DFT results

[r2SCAN+rVV10 with HSE06 band edges] MgGeTe2 [R-3m], vanadium incorporated on the Mg sublattice: transition level ε(+1/0) measured from the VBM = 0.18 eV, transition level ε(+1/0) measured down from the CBM = 0.45 eV
[DFT (PBEsol)] Al2Si2O7 [Fd-3m], same cell size and shape as Sc2Si2O7 (remark: doubtful): directionally averaged hole effective mass (harmonic mean) = 1.525 m_0
[r2SCAN meta-GGA] Cd2Te3O8 [C2/c]: calculated bandgap energy = 3.87 eV
[r2SCAN meta-GGA] Mg2SrO3 [Immm]: K_0 = 123 GPa
[r2SCAN+rVV10] Cs2ZrB2O6 [R-3m]: m*_DOS (electrons) = 1.1 m_0, effective DOS N_c (T = 300 K) = 2.9e+19 cm^-3, energy offset of the second conduction band from the first = 0.86 eV, valence-band hole effective mass = 1.9 m_0, density-of-states mass m_d* for holes = 3.6 m_0, 300 K effective density of valence-band states N_V = 1.7e+20 cm^-3
[PBEsol+D3] SnCaSrO4 [Pmc21]: effective mass of electrons = 0.36 m_0
[r2SCAN meta-GGA] IrTc7 [P-6m2]: ρ = 12.87 g cm⁻³, energy relative to competing phases = 5 meV/atom, energy of cohesion = 6.49 eV atom⁻¹, D(E_F) = 0.86 per eV per atom
[r2SCAN+U] NiCuP2O7 [C2]: net spin moment = 0.00 μB/atom
[DFT (PBEsol)] ZnAgYLa [P4mm]: average volume per atom = 24.0 Å3/atom
[r2SCAN meta-GGA] PbZnCs2 [Cmcm]: ρ = 4.93 g cm⁻³, energy relative to competing phases = -11 meV/atom, energy of cohesion = 1.64 eV atom⁻¹
[r2SCAN+rVV10] Be7P3ON9 [Pmm2]: shear modulus G = 195 GPa, Young's modulus E = 458 GPa
[r2SCAN+U+rVV10] Mn2Fr3Cl8 [C2/m]: Mn-site V_zz = -1.49 ×10²¹ V/m², EFG asymmetry (Mn) = 0.71, modulus of the manganese nuclear quadrupole coupling e²Qq/h = 11.9 MHz, highest nuclear quadrupole resonance frequency of manganese = 3.31 MHz
[HSE06 with spin–orbit coupling] BaLa2ZnS5 [I4/mcm], holes: peak τ-scaled power factor σS²/τ at room temperature = 8.9 ×10¹⁰ W/(m K² s), peak τ-scaled power factor σS²/τ at 600 K = 22 ×10¹⁰ W/(m K² s), peak τ-scaled power factor σS²/τ at 900 K = 32 ×10¹⁰ W/(m K² s)
[HSE06 hybrid DFT] CaGeI4 [C2/m]: calculated bandgap energy = 3.03 eV
[r2SCAN+U] RhCoCa3O6 [C2/c]: maximum sphere-projected spin moment = 2.65 μB, total energy of the lowest non-AM ordering minus that of the lowest AM ordering = -33 meV per magnetic atom; vs observed: RhCoCa3O6 (R-3c): ordered moment = 3.7 μB (for Co, along c, ordered trigonal prismatic Co site, neutron diffraction)
[r2SCAN meta-GGA] ScNb3Mn8 [Cm]: DOS(E_F) = 0.70 per eV per atom
[r2SCAN+rVV10] LuKCs2Sb2 [Ibam]: occupied Lu 4f band centre relative to the VBM = -4.85 eV, electron occupation of the 5s subshell per antimony atom = 1.7, occupied Sb 5s band centre relative to the VBM = -7.85 eV, electron occupation of the 5p subshell per antimony atom = 4.4, occupied Sb 5p band centre relative to the VBM = -0.95 eV
[Boltzmann equation in PET-MAD, on a structure that the potential relaxed and DFT didn't] Cs6LuScB4O12 [P1], temperature: 300: off-diagonal share of the lattice thermal conductivity at room temperature in an MLIP-based BTE calculation = 49.44 %, four-phonon scattering fraction for heat-carrying phonons at room temperature (BTE, MLIP) = 16.8 %, phonon mean free path at 50% cumulative lattice thermal conductivity at room temperature (BTE, machine-learning potential) = 10.5 nm, lattice thermal conductivity along the a axis at room temperature from the Boltzmann transport equation with a machine learning interatomic potential = 0.56 W m⁻¹ K⁻¹, b-axis lattice thermal conductivity at room temperature (machine-learned interatomic potential, phonon BTE) = 0.51 W m⁻¹ K⁻¹, phonon thermal conductivity along the c axis at room temperature from the BTE with an ML potential = 0.34 W m⁻¹ K⁻¹
[r2SCAN meta-GGA] P3Te2O12 [R-3]: average net Bader charge per P atom = 3.87 e, average net Bader charge per Te atom = 2.82 e, average net Bader charge per O atom = -1.44 e
[HSE12s] NbHf2Sb [P4/mmm]: calculated bandgap energy = 0.00 eV
[r2SCAN meta-GGA] BiCuS2 [Pnma], uniaxial strain ∥ [001]: -1.6%: lowest zone-center optical phonon frequency (negative if imaginary) = 26.52 cm^-1, isotropic average of the lattice thermal conductivity tensor at room temperature = 2.781 W m⁻¹ K⁻¹, isotropic average of the lattice thermal conductivity tensor at room temperature in the absence of isotopic disorder = 2.784 W m⁻¹ K⁻¹; vs observed: unstrained BiCuS2 (Pnma): thermal conductivity = 0.5 W/(m K) (300 K)
[r2SCAN meta-GGA] lead(II) selenite [P21/m]: average volume of lead atoms by Bader partitioning = 21.5 Å^3, average volume of selenium atoms by Bader partitioning = 14.0 Å^3, average volume of oxygen atoms by Bader partitioning = 14.8 Å^3
[r2SCAN meta-GGA] Al2RuTa3C [Fd-3m]: DOS(E_F) = 0.29 per eV per atom
[r2SCAN+rVV10 shifted to the HSE06 gap] chromium(VI) fluoride [R-3]: ordinary refractive index at 589 nm = 2.24, index of refraction along c at a wavelength of 589 nm = 2.25
[r2SCAN+rVV10] CdTe (100) [F-43m]/AgI (100) [F-43m] heterojunction, fit 2 (remark: not checked against measurements): barrier height for holes going from the film to the substrate = -0.29 eV, barrier height for electrons going from the substrate to the film = -0.91 eV
[r2SCAN+rVV10] Pm-3m NiAl(110) on P4/mbm V3B2(201): W_sep = 4.53 J m⁻², minimum atom–atom distance between film and substrate = 2.05 angstrom, contact potential V_c = 0.286 eV
[r2SCAN meta-GGA] PbCdLi2 [Fm-3m], neutral Pb monovacancy (VPb), under lead-rich conditions: formation energy of the unrelaxed defect = 1.10 eV
[r2SCAN meta-GGA] Au8Mg2Sc [C2/m]: real part ε_1 of the complex permittivity for 633 nm light = -13, absorptive part ε_2 of the complex permittivity for 633 nm light = 20
[r2SCAN+rVV10] PtNi2Se6 [C2/m]: average volume per atom = 19.0 Å3/atom
[r2SCAN meta-GGA] ordered Sc0.5Ga0.5N [R-3m], uniaxial strain ∥ [0001]: -2%: calculated direct band gap = 3.367 eV
[r2SCAN+U shifted to the HSE06 gap] Na3VSi4O11·H2O [P-1]: direct-transition absorption onset at α = 1 × 10⁴ cm⁻¹ = 3.55 eV, calculated E_onset − E_g = 0.15 eV, direct-transition absorption onset at α = 10 × 10⁴ cm⁻¹ = 5.94 eV, direct optical absorption coefficient α at λ = 589 nm = 0.00 per μm, ideal solar cell efficiency η (thickness L = 0.5 μm, direct absorption) = 0.5 %
[r2SCAN meta-GGA] Ca2CuP2O8 [P-1]: shear modulus G = 30.4 GPa, Young's modulus E = 79.6 GPa, Poisson's coefficient ν = 0.31, ρ = 3.29 g cm⁻³, bulk modulus of elasticity = 62.3 GPa, universal elastic anisotropy index = 1.2